Calculated properties

Within DFT (r2SCAN), CoMnTa₂ (space group #225) is found to have an energy above hull of 46 meV/atom, a cohesive energy of 6.11 eV/atom, a states at Fermi level of 0.31 per eV per atom, an unenhanced Sommerfeld coefficient of 2.96 mJ/(mol K²), a density of 13.82 g/cm³ and a formation energy with spin-orbit coupling of -0.154 eV/atom.
Within PBEsol+DMFT, Fe₃Ta (space group #221) is found to have an electronic heat capacity coefficient γ of 36.968 mJ/(mol K²).
Within DFT (r2SCAN), Ag₁₄AuMg (space group #38) is found to have an energy above hull of 26 meV/atom, a cohesive energy of 2.88 eV/atom, a states at Fermi level of 0.26 per eV per atom, an unenhanced Sommerfeld coefficient of 9.8 mJ/(mol K²), a density of 10.37 g/cm³ and a formation energy with spin-orbit coupling of -0.051 eV/atom.
YV2B6 (space group P6/mmm) was studied in DFT (r2SCAN), where its energy above hull equals 172 meV/atom, its cohesive energy equals 6.23 eV/atom, its states at Fermi level equals 0.27 per eV per atom, its unenhanced Sommerfeld coefficient equals 5.85 mJ/(mol K²) and its density equals 5.04 g/cm³.
As₃PSi₄Ta₂V₂ (space group #107) was studied in PBEsol+DMFT, where its electronic heat capacity coefficient γ equals 8.20 mJ/(mol K²).
Within PBEsol+DMFT, AgTi (space group #187) (1 + 1 superlattice) is found to have an electronic heat capacity coefficient γ of 8.574 mJ/(mol K²).
Within r2SCAN+U, MnSiO3 (space group P21/c) is found to have a volume at 300 K of 11.65 Å³/atom, a density at 300 K of 3.74 g/cm³, a static bulk modulus of 69 GPa, a bulk modulus at 0 K of 67 GPa, a bulk modulus at 300 K of 66 GPa and a heat capacity at constant pressure at 300 K of 86.0 J/(mol K). Measurements on it find a volume of 11.39 Å³/atom (diffraction), a density of 3.819 g/cm³ (primitive clinopyroxene) and a bulk modulus of 102 GPa (clinopyroxene P21/c). Measurements on MnSiO3 (P-1) find a heat capacity of 20.66 cal/(mol K) (298 K).
Within DFT (r2SCAN), L12 ScPt3 (space group Pm-3m) is found to have an isochoric heat capacity (50 K) of 34.4 J/(mol K), an isochoric heat capacity (100 K) of 69.2 J/(mol K), an isochoric heat capacity (200 K) of 90.0 J/(mol K), an isochoric heat capacity (298 K) of 95.2 J/(mol K), an isochoric heat capacity (600 K) of 98.4 J/(mol K) and an isochoric heat capacity (1000 K) of 99.2 J/(mol K).
Cu₄LaY₅ (space group #123) was studied in DFT (r2SCAN), where its energy above hull equals 31 meV/atom, its cohesive energy equals 4.17 eV/atom, its states at Fermi level equals 0.74 per eV per atom, its unenhanced Sommerfeld coefficient equals 17.5 mJ/(mol K²) and its density equals 5.86 g/cm³.
Within DFT (r2SCAN), Mg₂Pd₈Te (space group #71) is found to have an energy above hull of 63 meV/atom, a cohesive energy of 3.90 eV/atom, a states at Fermi level of 0.32 per eV per atom, an unenhanced Sommerfeld coefficient of 8.4 mJ/(mol K²), a density of 9.45 g/cm³ and a formation energy with spin-orbit coupling of -0.397 eV/atom.
Within DFT (r2SCAN), F₈KSrZn₂ (space group #82) is found to have an energy above hull of 95 meV/atom, a cohesive energy of 3.86 eV/atom, a states at Fermi level of 0.69 per eV per atom, an unenhanced Sommerfeld coefficient of 19.6 mJ/(mol K²) and a density of 3.76 g/cm³.
Within r2SCAN+U, Mg30NiFeO32 (space group P4/mmm) is found to have a vibrational entropy (50 K) of 6 J/(mol K), a vibrational entropy (100 K) of 90 J/(mol K), a vibrational entropy (200 K) of 474 J/(mol K), a vibrational entropy (298 K) of 883 J/(mol K), a vibrational entropy (600 K) of 1830 J/(mol K) and a vibrational entropy (1000 K) of 2605 J/(mol K).
Within DFT (r2SCAN), AlCuMg₁₄O₁₆ (space group #123) is found to have a vibrational entropy (50 K) of 10 J/(mol K), a vibrational entropy (100 K) of 64 J/(mol K), a vibrational entropy (200 K) of 266 J/(mol K), a vibrational entropy (298 K) of 474 J/(mol K), a vibrational entropy (600 K) of 947 J/(mol K) and a vibrational entropy (1000 K) of 1334 J/(mol K).
Within r2SCAN+U, ZnIn2CrO6 (space group P1) is found to have an isochoric heat capacity (50 K) of 29 J/(mol K), an isochoric heat capacity (100 K) of 78 J/(mol K), an isochoric heat capacity (200 K) of 154 J/(mol K), an isochoric heat capacity (298 K) of 194 J/(mol K), an isochoric heat capacity (600 K) of 233 J/(mol K) and an isochoric heat capacity (1000 K) of 243 J/(mol K).
La2MgPd3Zn4 (space group P-4m2) was studied in DFT (r2SCAN), where its energy above hull equals 54 meV/atom, its cohesive energy equals 3.36 eV/atom, its states at Fermi level equals 0.49 per eV per atom, its unenhanced Sommerfeld coefficient equals 11.6 mJ/(mol K²) and its density equals 7.37 g/cm³.
6H-Ba₃LuO₉Ru₂ was studied in DFT (r2SCAN), where its vibrational entropy (50 K) equals 34 J/(mol K), its vibrational entropy (100 K) equals 114 J/(mol K), its vibrational entropy (200 K) equals 258 J/(mol K), its vibrational entropy (298 K) equals 372 J/(mol K), its vibrational entropy (600 K) equals 604 J/(mol K) and its vibrational entropy (1000 K) equals 789 J/(mol K).
B2 MgSc was studied in DFT (r2SCAN), where its mean linear thermal expansion coefficient at 300 K equals 12.85 10⁻⁶/K, its mean Grüneisen parameter at 300 K equals 1.185, its heat capacity at constant pressure at 300 K equals 48.58 J/(mol K) and its entropy at 298.15 K equals 62.14 J/(mol K).
Pt2CoGe (space group Fmmm) was studied in DFT (r2SCAN), where its energy above hull equals 90 meV/atom, its cohesive energy equals 5.23 eV/atom, its states at Fermi level equals 0.22 per eV per atom, its unenhanced Sommerfeld coefficient equals 2.08 mJ/(mol K²), its density equals 15.36 g/cm³ and its formation energy with spin-orbit coupling equals -0.216 eV/atom.
Within DFT (r2SCAN), GeMn₃Nb₂ (space group #166) is found to have an energy above hull of 35 meV/atom, a cohesive energy of 4.63 eV/atom, a states at Fermi level of 0.37 per eV per atom, an unenhanced Sommerfeld coefficient of 5.22 mJ/(mol K²) and a density of 7.95 g/cm³.
Within DFT (r2SCAN), InNbS₂ (space group #194) is found to have an energy above hull of 0.0 meV/atom, a cohesive energy of 4.73 eV/atom, a states at Fermi level of 0.41 per eV per atom, an unenhanced Sommerfeld coefficient of 3.88 mJ/(mol K²) and a density of 5.40 g/cm³.
Ba₂Pd₅Pt₅ (space group #47) was studied in DFT (r2SCAN), where its energy above hull equals 1 meV/atom, its cohesive energy equals 4.93 eV/atom, its states at Fermi level equals 0.66 per eV per atom, its unenhanced Sommerfeld coefficient equals 18.6 mJ/(mol K²), its density equals 12.85 g/cm³ and its formation energy with spin-orbit coupling equals -0.496 eV/atom.
Within DFT (r2SCAN), GeMn₂MoN (space group #123) is found to have an energy above hull of 114 meV/atom, a cohesive energy of 4.42 eV/atom, a states at Fermi level of 0.55 per eV per atom, an unenhanced Sommerfeld coefficient of 6.55 mJ/(mol K²) and a density of 7.68 g/cm³.
Within DFT (r2SCAN), FeMn₂ (space group #139) is found to have an energy above hull of 84 meV/atom, a cohesive energy of 3.62 eV/atom, a states at Fermi level of 0.93 per eV per atom, an unenhanced Sommerfeld coefficient of 6.57 mJ/(mol K²) and a density of 6.71 g/cm³.
Within r2SCAN+U, Co₃MgNiO₈ (space group #166) is found to have an isochoric heat capacity (50 K) of 18 J/(mol K), an isochoric heat capacity (100 K) of 66 J/(mol K), an isochoric heat capacity (200 K) of 168 J/(mol K), an isochoric heat capacity (298 K) of 231 J/(mol K), an isochoric heat capacity (600 K) of 295 J/(mol K) and an isochoric heat capacity (1000 K) of 313 J/(mol K).
Within r2SCAN+rVV10, Pu₃Rb₄Se₈Th (space group #166) is found to have an energy above hull of 0.0 meV/atom, a cohesive energy of 4.49 eV/atom, a states at Fermi level of 0.59 per eV per atom, an unenhanced Sommerfeld coefficient of 22.4 mJ/(mol K²), a density of 6.25 g/cm³ and a formation energy with spin-orbit coupling of -1.817 eV/atom.
Within DFT (r2SCAN), Ca₂P₂Pd₅ (space group #123) is found to have an energy above hull of 37 meV/atom, a cohesive energy of 4.35 eV/atom, a states at Fermi level of 0.24 per eV per atom, an unenhanced Sommerfeld coefficient of 5.13 mJ/(mol K²) and a density of 7.46 g/cm³.
Ti2In2N (space group R-3m) was studied in PBEsol+DMFT, where its electronic heat capacity coefficient γ equals 8.585 mJ/(mol K²).
Within DFT (r2SCAN), FeGaGe (space group #70) is found to have an energy above hull of 94 meV/atom, a cohesive energy of 3.78 eV/atom, a states at Fermi level of 0.39 per eV per atom, an unenhanced Sommerfeld coefficient of 2.76 mJ/(mol K²) and a density of 7.65 g/cm³.
Within DFT (r2SCAN), calcium zinc oxysulfide (CaZnOS) (space group #36) is found to have a vibrational entropy (50 K) of 7.2 J/(mol K), a vibrational entropy (100 K) of 27.6 J/(mol K), a vibrational entropy (200 K) of 69.6 J/(mol K), a vibrational entropy (298 K) of 102.0 J/(mol K), a vibrational entropy (600 K) of 166.4 J/(mol K) and a vibrational entropy (1000 K) of 216.0 J/(mol K).
Within DFT (r2SCAN), GeNiV (space group #194) is found to have an energy above hull of 36 meV/atom, a cohesive energy of 4.76 eV/atom, a states at Fermi level of 0.77 per eV per atom, an unenhanced Sommerfeld coefficient of 5.49 mJ/(mol K²) and a density of 7.85 g/cm³.
amorphous Se-As-Ge-Ga (26 at.% As, 26 at.% Ge and 17 at.% Ga, balance Se) was studied in r2SCAN+rVV10 (remark: a learned potential made the glass), where its vibrational entropy at 300 K equals 4.49 k_B per atom and its zero-point energy equals 28.8 meV/atom.
Within DFT (r2SCAN), AsS₂Sc₄Si (space group #10) is found to have an energy above hull of 26 meV/atom, a cohesive energy of 5.36 eV/atom, a states at Fermi level of 0.23 per eV per atom, an unenhanced Sommerfeld coefficient of 4.40 mJ/(mol K²) and a density of 3.75 g/cm³.